Simulation summary

Sn$_{3}$Ge$_{5}$SeTe$_{7}$ in P1, No. 1, phosphorus at the tellurium position (site 2 of 7), 1 out of 14
functional: r²SCAN
calculated widest gap in the density of states around E$_{F}$: 0.211 eV
calculated ε(lowest unoccupied) − ε(highest occupied): 0.000 eV

Cs$_{2}$LiCrI$_{6}$ in P$\bar{3}$m1, No. 164
functional: DD-r²SCANH
calculated widest gap in the density of states around E$_{F}$: 2.680 eV
calculated ε(lowest unoccupied) − ε(highest occupied): 2.680 eV
max. atomic spin moment m$_{s}$: 3.334 Bohr magnetons

Zn$_{8}$S$_{5}$Se$_{2}$Te in P3m1, No. 156, neutral selenium vacancy (site 1 of 2), 48-site supercell
functional: HSE06
calculated widest gap in the density of states around E$_{F}$: 1.074 eV
calculated ε(lowest unoccupied) − ε(highest occupied): 1.074 eV

CaBi2O6 in P-31m
functional: PBEsol
remark: doubtful: two programs disagree under PBEsol
calculated widest gap in the density of states around E$_{F}$: 1.133 eV
calculated ε(lowest unoccupied) − ε(highest occupied): 1.133 eV

In$_{3}$GaPAs$_{3}$ in P1, No. 1, neutral indium vacancy (next to 2 As and 2 P), 32-site supercell
functional: r²SCAN
calculated widest gap in the density of states around E$_{F}$: 0.548 eV
calculated ε(lowest unoccupied) − ε(highest occupied): 0.000 eV

Ba$_{2}$ScBiO$_{6}$ in R$\bar{3}$, No. 148, neutral interstitial lithium, 30-site supercell
functional: HSE06
remark: doubtful
calculated widest gap in the density of states around E$_{F}$: 2.019 eV
cell spin magnetic moment: 1 Bohr magnetons

AcFI$_{2}$, bromine at the iodine position in a sheet, 1 out of 18
functional: HISS
calculated widest gap in the density of states around E$_{F}$: 4.855 eV
calculated ε(lowest unoccupied) − ε(highest occupied): 4.855 eV

LiYW2O8 in P2/c
functional: HSE06
calculated widest gap in the density of states around E$_{F}$: 5.118 eV
calculated ε(lowest unoccupied) − ε(highest occupied): 5.118 eV

GeSi5 in Pmm2, Ga substituting for Si (site 1 of 7), 1 in 40
functional: r²SCAN
calculated widest gap in the density of states around E$_{F}$: 0.554 eV
calculated ε(lowest unoccupied) − ε(highest occupied): 0.000 eV

CdP$_{2}$ in Pna2$_{1}$, No. 33, magnesium at the cadmium position, 1 out of 8
functional: M05
calculated widest gap in the density of states around E$_{F}$: 2.767 eV
calculated ε(lowest unoccupied) − ε(highest occupied): 2.767 eV
experimental value: undoped CdP2 (phase not stated): band gap = 2.02 eV

Na2ThF6 in P-31m
functional: r²SCAN+rVV10
calculated widest gap in the density of states around E$_{F}$: 7.634 eV
calculated ε(lowest unoccupied) − ε(highest occupied): 7.634 eV

Pb$_{3}$SnS$_{3}$Se in Cm, No. 8
functional: HISS
calculated widest gap in the density of states around E$_{F}$: 0.437 eV
calculated ε(lowest unoccupied) − ε(highest occupied): 0.437 eV

Pb$_{4}$S$_{3}$Se in Pmmm, No. 47
functional: GW (G0W0 from r²SCAN)
calculated widest gap in the density of states around E$_{F}$: 0.806 eV
calculated ε(lowest unoccupied) − ε(highest occupied): 0.806 eV

Al4CO4 in Cmc21, Mo substituting for Al (site 1 of 3), 1 in 24
functional: M06-SX
calculated widest gap in the density of states around E$_{F}$: 2.671 eV
calculated ε(lowest unoccupied) − ε(highest occupied): 1.935 eV
cell spin magnetic moment: 1 Bohr magnetons
max. atomic spin moment m$_{s}$: 0.746 Bohr magnetons

ilmenite-type ZnGeO$_{3}$, cobalt at the zinc position, dopant: Co, 25%
functional: HSE06
calculated widest gap in the density of states around E$_{F}$: 3.623 eV
calculated ε(lowest unoccupied) − ε(highest occupied): 3.623 eV
cell spin magnetic moment: 3 Bohr magnetons
max. atomic spin moment m$_{s}$: 2.675 Bohr magnetons

MgZnO$_{2}$ in P$\bar{4}$m2, No. 115
functional: PBEsol
calculated widest gap in the density of states around E$_{F}$: 1.644 eV
calculated ε(lowest unoccupied) − ε(highest occupied): 1.644 eV
experimental value: Mg0.5Zn0.5O (alloy): band gap = 4.5 eV (film, metastable solid solution)

TiSn$_{3}$S$_{6}$Se$_{2}$ in P3m1, No. 156, neutral sulfur vacancy (site 4 of 6), 36-site supercell
functional: HSE06+D3(BJ)
remark: doubtful
calculated widest gap in the density of states around E$_{F}$: 0.604 eV

SrLa$_{2}$O$_{4}$ in Cmcm, No. 63, barium at the lanthanum position, dopant: Ba, 12.5%
functional: TASK
remark: doubtful: the cells may differ in a second way, such as a distortion that only some of them made, so their differences needn't come from the stated change
calculated widest gap in the density of states around E$_{F}$: 3.981 eV
calculated ε(lowest unoccupied) − ε(highest occupied): 0.015 eV

wolframite-type ScNbO4 in P2/c, Ir substituting for Sc, 1 in 8
functional: rev-vdW-DF2
remark: doubtful
calculated widest gap in the density of states around E$_{F}$: 1.533 eV
experimental value: undoped ScNbO4 (monoclinic wolframite-type, P2/c): band gap = 4.8 eV (powder, UV-vis diffuse reflectance)

Zn$_{7}$Se$_{6}$Te in Imm2, No. 44, neutral selenium vacancy (site 1 of 3), 28-site supercell
functional: HISS+SOC
calculated widest gap in the density of states around E$_{F}$: 2.282 eV
calculated ε(lowest unoccupied) − ε(highest occupied): 2.282 eV

In$_{5}$GaSb$_{6}$ in P1, No. 1
functional: HSE06
calculated widest gap in the density of states around E$_{F}$: 0.391 eV
calculated ε(lowest unoccupied) − ε(highest occupied): 0.391 eV

columbite TiO$_{2}$, lead at the titanium position, 1 out of 8
functional: HSE06
calculated widest gap in the density of states around E$_{F}$: 3.595 eV
calculated ε(lowest unoccupied) − ε(highest occupied): 3.595 eV
experimental value: TiO2 (Pbcn): band gap = 3.18 eV (powder, nanostructure, valence-loss EELS and UV-VIS diffuse reflectance)

Mg$_{3}$Nb$_{6}$O$_{11}$ in P$\bar{3}$m1, No. 164, rhodium at the magnesium position (4-fold site), 1 out of 6
functional: HSE06
calculated widest gap in the density of states around E$_{F}$: 1.088 eV
calculated ε(lowest unoccupied) − ε(highest occupied): 1.088 eV
cell spin magnetic moment: 3 Bohr magnetons
max. atomic spin moment m$_{s}$: 1.981 Bohr magnetons

InAl$_{5}$PAs$_{5}$ in P3m1, No. 156, tin at the indium position, 1 out of 4
functional: HSE06
remark: doubtful
calculated widest gap in the density of states around E$_{F}$: 0.965 eV
cell spin magnetic moment: 0.500 Bohr magnetons
max. atomic spin moment m$_{s}$: 0.090 Bohr magnetons

HgInAsSe in R3m, Ti substituting for In, 1 in 7
functional: HSE06
remark: doubtful
calculated widest gap in the density of states around E$_{F}$: 0.312 eV